DFT results

r²SCAN predicts that K3Nb2AsSe11 in Cc has an E_form of -0.86 eV atom⁻¹. r²SCAN gives orthorhombic MgZn2Se3 in Cmc21 an E_form of -1.05 eV atom⁻¹. r²SCAN predicts that monoclinic La2YGa2 in C2/m has an E_form of -0.54 eV atom⁻¹. HSE gives AuLi2 in Immm (remark: doubtful: it includes the strain energy of another functional's geometry) an E_form of -0.44 eV atom⁻¹. r2SCAN+rVV10 gives tetragonal tetraphosphorus trisulfide diiodide in I-42d an E_form of -0.15 eV atom⁻¹. PET-OMat-S (machine-learned potential) gives cubic ScNiSn in F-43m an E_form of -0.61 eV atom⁻¹. r2SCAN+U predicts that Na2Ce(CO3)(PO4) in P21/m has an E_form of -2.61 eV atom⁻¹. GGA-PBEsol gives rhombohedral InGa3Al3Sb7 in R3m an E_form of -0.10 eV atom⁻¹. r²SCAN gives monoclinic Cu3Sn4 in C2/m an E_form of 0.08 eV atom⁻¹. GGA-PBEsol gives tetragonal KAg2PS4 in I-42m an E_form of -0.49 eV atom⁻¹. r²SCAN predicts that tetragonal Rh4Zn3Ge in P4/mmm has an E_form of -0.55 eV atom⁻¹. r²SCAN predicts that Ba2RhPt3Ge4 in P-4m2 has an E_form of -0.79 eV atom⁻¹. OFR2 predicts that rhombohedral In6GaAs2Sb5 in R3m (remark: doubtful: it includes the strain energy of another functional's geometry) has an E_form of -0.18 eV atom⁻¹. r2SCAN+rVV10 predicts that rhombohedral CsKI2 in R-3m has an E_form of -1.72 eV atom⁻¹. HSE predicts that tetragonal LaPdGe2Si in I4mm (remark: doubtful: it includes the strain energy of another functional's geometry) has an E_form of -0.78 eV atom⁻¹. r2SCAN+rVV10 predicts that Pb2ZnO2Br2 in C2/m has an E_form of -1.32 eV atom⁻¹. r²SCAN predicts that orthorhombic GdAuOSe in Cmme has an E_form of -2.08 eV atom⁻¹. PET-OMat-S (machine-learned potential) gives tetragonal TiIr2In in I4/mmm an E_form of -0.55 eV atom⁻¹. r²SCAN predicts that trigonal Ba3P6O6N8 in P-3 has an E_form of -1.80 eV atom⁻¹. r²SCAN gives monoclinic Sr3Tm2Si5 in P21/m an E_form of -0.58 eV atom⁻¹. DFT-LDA predicts that W3Si4 in I4/mmm has an E_form of -0.38 eV atom⁻¹. DFT-LDA predicts that ThAu2Si2 in I4/mmm has an E_form of -0.63 eV atom⁻¹. r2SCAN+rVV10 gives orthorhombic Ca2CoCuO4 in Immm (Immm order with 100% unlike pairs) (remark: doubtful: it includes the strain energy of another functional's geometry) an E_form of -1.99 eV atom⁻¹. r²SCAN predicts that cubic AlTi4Se4S4 in F-43m has an E_form of -1.41 eV atom⁻¹. HSE gives tetragonal Pt5InGe in P4/mmm (remark: doubtful: it includes the strain energy of another functional's geometry) an E_form of -0.57 eV atom⁻¹. r2SCANh gives Hf3SnO8 in P2 an E_form of -3.31 eV atom⁻¹. r2SCAN+rVV10 predicts that NaTlUSe3 in P21/m has an E_form of -1.25 eV atom⁻¹. GGA-PBEsol predicts that Li2Lu2Pd2SnSi in R3m has an E_form of -0.76 eV atom⁻¹. HSE gives tetragonal KAg2VO4 in I-42m an E_form of -1.53 eV atom⁻¹. Measurements on LiBH4 (Pnma) find a formation enthalpy of -190 kJ/mol, or -0.329 eV per atom (at 298 K, by solution calorimetry). BLYP gives o-lithium tetrahydridoborate (remark: it relaxed far from the starting structure) an E_form of -0.40 eV atom⁻¹. r²SCAN predicts that orthorhombic YMn5Si3 in Cmcm has an E_form of -0.37 eV atom⁻¹. SCAN gives La3RuSi in Pm-3m an E_form of -0.28 eV atom⁻¹.